DFT results

Au7Y3Ge4 (C2/m)
functional: r2SCAN
unscreened plasma frequency: 3.44 eV
Fermi-surface rms average of v_F: 5.93 ×10⁵ m/s
ρ_0λ product: 26.1 ×10⁻¹⁶ Ω m²
ω_p,min: 2.87 eV
maximum plasma frequency: 4.15 eV
electrical resistivity times electron mean free path (ρ·λ) for transport along the best axis: 18.4 ×10⁻¹⁶ Ω m²

YbPo (Fm-3m), electrons
functional: HSE06 + SOC
Seebeck coefficient at 900 K and a carrier concentration of 1e+19 cm⁻³: -319 uV/K
Seebeck coefficient at 900 K and a carrier concentration of 1e+20 cm⁻³: -202 uV/K
Seebeck coefficient at 900 K and a carrier concentration of 1e+21 cm⁻³: -68 uV/K

SrPbMnCl6 (P-31c)
functional: r2SCAN+U+rVV10
magnitude of the Mn spin magnetic moment with spin-orbit coupling: 4.49 Bohr magnetons

Ga4In3MgSr2 (P-4m2)
functional: r2SCAN
400–700 nm absorption cross section per volume of a sphere in water in the small-particle limit: 11 μm²/μm³
700–1350 nm absorption cross section per volume of a sphere in water in the small-particle limit: 5.4 μm²/μm³

Ir4P4Te3S (R3), -3% biaxial strain in the (0001) plane
functional: r2SCAN+D3(BJ)
energy relative to the unstrained structure: 33.41 meV/atom
⟨σ_∥⟩ (tension positive): -10.62 GPa

Ra3GeO5 (I4/mcm), (101) surface
functional: r2SCAN
surface ionization energy: 4.01 eV

GeO2 (germanium oxide) (Ama2)
functional: r2SCAN + SOC
spin splitting of the valence band: 0.00 meV
energy separation of the spin-split conduction bands: 0.00 meV

Ba2MgIn3Ge4 (P-4m2)
functional: r2SCAN
zz component of the Ba electric-field-gradient tensor in its principal axis system: -1.17 ×10²¹ V/m²
quadrupole asymmetry parameter for barium: 0.98
absolute value of the nuclear quadrupole coupling constant of barium: 6.67 MHz
highest NQR transition frequency for Ba: 3.83 MHz
zz component of the Mg electric-field-gradient tensor in its principal axis system: 0.10 ×10²¹ V/m²
quadrupole asymmetry parameter for magnesium: 0.00

defect chalcopyrite CdGa2S4 (I-4)
functional: r2SCAN
highest linear electro-optical (Pockels) coefficient: 3.51 pm/V
maximum n³r: 43.5 pm/V
max. EO figure of merit n³r/ε_r (ε_r parallel to the field): 5.00 pm/V

β-yttrium sulfofluoride
functional: r2SCAN
volume per atom: 19.8 Å³ per atom
observed: volume 19.88 Å³/atom (diffraction)

ordered Cd0.5Zn0.5Te (I-42d)
functional: r2SCANh
computed minimum vertical gap between the valence and conduction bands: 1.94 eV
density: 5.69 g cm⁻³
ΔE vs. competing phases: 5 meV/atom

ordered Ca2AsBr0.5I0.5 (R-3m)
functional: r2SCAN0+SOC
computed minimum vertical band gap: 3.259 eV

Ru3V2Si2 (R3m)
functional: r2SCAN
ε_2 at 3 eV excluding the intraband (Drude) term: 29
ε_2 at 5 eV excluding the intraband (Drude) term: 12

MoTlOCl4 (C2), +0.75% biaxial strain in the (100) plane
functional: r2SCAN+rVV10
lowest Γ-point phonon frequency excluding acoustic modes (imaginary reported as negative): 32.87 cm-1

UY3Cs3Se8 (R-3m)
functional: r2SCAN+rVV10
E above hull: 0.0 meV/atom
energy of cohesion: 4.81 eV/atom
density: 5.00 g cm⁻³
formation energy E_f calculated with spin–orbit coupling (SOC): -1.947 eV/atom

L10 iron platinum, dilute Sr dopant
functional: r2SCAN
remark: it replaces Fe; with a chemical potential of -0.43 eV for the replaced atom
solution energy relative to the elemental solute: 1.60 eV

CaAgSe2O6 (C2/c)
functional: r2SCAN shifted to the HSE06 gap
computed offset of the absorption onset above the band gap: 0.04 eV
direct absorption onset at α = 10 μm⁻¹: 2.25 eV
absorption coefficient at 589 nm from direct transitions: 0.00 per μm
η_max of an ideal 0.5 μm thick solar cell (direct transitions only): 10.4 %

AcHI2 (R3m)
functional: r2SCAN+rVV10
⟨V_Bader⟩(Ac): 24.5 Å^3
⟨V_Bader⟩(H): 10.2 Å^3
⟨V_Bader⟩(I): 47.6 Å^3

ordered La3GeTe1.5Se0.5 (C2/m), (11-2) surface plane, La6Ge2Te3Se-terminated, with La6Ge2Te3Se beneath
functional: r2SCAN+rVV10
surface energy γ: 0.70 J/m^2

W2Co21B6 (Fm-3m)
functional: r2SCAN
⟨V_Bader⟩(W): 14.0 Å^3
⟨V_Bader⟩(Co): 10.0 Å^3
⟨V_Bader⟩(B): 7.3 Å^3

CoMnSi2 (P2_1)
functional: r2SCAN
K_0: 207 GPa

In5CdO8 (F-43m)
functional: PBEsol
electrical resistivity of a square nanowire 8 nm wide at room temperature: 71.1 uOhm cm

gamma-trisilicon tetranitride, phosphorus replacing nitrogen
functional: r2SCAN with HSE06 band edges
remark: further charges may be stable
zero-phonon energy for electron capture at a centre of charge +1: 2.97 eV
structural relaxation energy after a defect of charge +1 captures an electron: 0.70 eV
mean phonon energy E_ph for capture of an electron by the +1 charge state: 92 meV
S (Huang–Rhys, lower bound) for e⁻ capture at q = +1: 7.6
classical ΔE_b for nonradiative electron capture at charge +1: 1.83 eV
PL peak position for radiative electron capture by the +1 charge state: 2.27 eV

Zr2Ru3Sb2 (R3m)
functional: r2SCAN
band-gap shift per unit pressure: 7.1 meV/GPa
computed volume deformation potential of the band gap a_V: -1.28 eV
computed logarithmic volume derivative of the minimum direct bandgap: -1.19 eV
K: 180 GPa